First-principles data

According to HSE, a randomly substituted solid solution of Mg0.509Hg0.491S in F-43m has a calculated SOC-corrected band gap of 1.97 eV and a calculated E_g bowing factor of 2.00 eV. At the r²SCAN level, RhPt3B2 in C2/m shows a calculated SOC-corrected band gap of 0.00 eV. At the r²SCAN level, ScIrZn2 in Pmmn shows a calculated SOC-corrected band gap of 0.00 eV. According to r²SCAN, CaPtAl4 in Pmma has a calculated SOC-corrected band gap of 0.00 eV. At the r²SCAN level, Mn4Pd5Au in C2/m shows a calculated SOC-corrected band gap of 0.00 eV. According to r2SCANh, Ag16SnSi7S24 in P1 has a calculated SOC-corrected band gap of 2.27 eV, a theoretical density of 4.44 g/cm³ and a ΔE vs. competing phases of 10 meV atom⁻¹. According to r²SCAN, CsPbSn in P4/nmm has a calculated SOC-corrected band gap of 0.00 eV. At the r2SCAN's bands with HSE06's correction to the gap (with spin-orbit coupling) level, Cu3VSe4 in P-43m (temperature: 600, carriers: electrons, doping: 19) shows a calculated SOC-corrected band gap of 1.70 eV. At the r²SCAN level, Y4RuBi in C2/c shows a calculated SOC-corrected band gap of 0.00 eV. At the HSE level, Li2Cu2HfTe4 in C2/m shows a calculated SOC-corrected band gap of 0.00 eV. At the r²SCAN level, ScPt5Al2 in I4/mmm shows a calculated SOC-corrected band gap of 0.00 eV. According to r²SCAN, hexagonal diamond Sn has a calculated SOC-corrected band gap of 0.00 eV. In experiments on Sn (α, Fd-3m), the band gap is 0.0 eV (300 K). At the r²SCAN level, TaW5 in C2/m shows a calculated SOC-corrected band gap of 0.00 eV. According to r²SCAN, Y5HfP6 in C2/m has a calculated SOC-corrected band gap of 0.00 eV. According to r2SCAN+rVV10, BaCuSb2Te4 in Cmcm has a calculated SOC-corrected band gap of 0.00 eV. According to r2SCAN+rVV10, SrCuVTe3 in P21/m has a calculated SOC-corrected band gap of 0.00 eV. At the r²SCAN level, TiSnBi in Fddd shows a calculated SOC-corrected band gap of 0.00 eV. According to r²SCAN, Zr6CuBi2 in P-62m has a calculated SOC-corrected band gap of 0.00 eV. At the r²SCAN level, Th4Si3S in I4/mmm shows a calculated SOC-corrected band gap of 0.00 eV. At the HSE level, ScGa7N8 in Cm shows a calculated SOC-corrected band gap of 3.38 eV. At the r²SCAN level, YPdAgAu in F-43m shows a calculated SOC-corrected band gap of 0.00 eV. According to r²SCAN, Ir in P42/mnm has a calculated SOC-corrected band gap of 0.00 eV. As measured, Ir (Fm-3m) has a band gap of 0 eV (a metal, no gap). According to r2SCAN+rVV10, CaLa2Bi3 in Immm has a calculated SOC-corrected band gap of 0.00 eV. At the r²SCAN level, Ti2PdSn in I4/mmm shows a calculated SOC-corrected band gap of 0.00 eV.